Computed values

epsilon-iron monosilicide [No. 198], at 16 GPa | GGA-PBEsol | B_0: 313 GPa; vs experimental value: FeSi (B20, P213) at ambient pressure: bulk modulus = 184.7 GPa (powder, 300 K, X-ray diffraction in diamond anvil cell)
B2 CuBe | r²SCAN | B_0: 156 GPa
NaLaZn2Sn2 [No. 194] | r²SCAN | B_0: 42 GPa
SrPd2Si2 [I4/mmm] | GGA-PBEsol | B_0: 103 GPa
MgAuSb [No. 216] | PET-OMAD-S (machine-learned potential) | B_0: 70 GPa
Al4NPAs2 [P-42m] | PET-OMat-S (machine-learned potential) | B_0: 88 GPa
WSiAs [No. 129] | GGA-PBEsol | B_0: 185 GPa
ScInN2 [P3m1] | GGA-PBEsol | B_0: 139 GPa
Ru3Rh [P-6m2] | MACE-MPA-0 (machine-learned potential) | B_0: 337 GPa
TiMoCu2 [No. 47] | GGA-PBEsol | B_0: 181 GPa
CoTi3 [No. 123] | EAM (force field) | B_0: 117 GPa
ordered Sn0.5Si0.5C [No. 115] | GGA-PBEsol | B_0: 175 GPa
HfWAlC [No. 187] | PET-OMAD-S (machine-learned potential) | B_0: 170 GPa
TaW2 [No. 69] | GGA-PBEsol | B_0: 284 GPa
V4Cr2C3H3 [C2/m] | r²SCAN | B_0: 221 GPa
CoAl2CrO6 [No. 146] | r²SCAN+U | B_0: 241 GPa
RhNiAl2 [No. 123] | MACE-MPA-0 (machine-learned potential) | B_0: 182 GPa
FeCoNi2Be6 [P4/mmm] | r²SCAN | B_0: 166 GPa
Ni4GeSi3 [Pmc21] | SevenNet-0 (machine-learned potential) | B_0: 156 GPa
Be [P63/mmc] | GGA-PBEsol | B_0: 124 GPa; vs experimental value: bulk modulus = 110 GPa (hcp)
HfZr2NbN4 [P-6m2] | r²SCAN | B_0: 279 GPa
geikielite (MgTiO3) [R-3] | PET-OMAD-S (machine-learned potential) | B_0: 168 GPa; vs experimental value: bulk modulus = 161 GPa (single crystal, high-pressure single-crystal X-ray diffraction)
ScNbH4 [No. 123] | r²SCAN | B_0: 137 GPa
LiRaF3 [No. 221] | r²SCAN | B_0: 76 GPa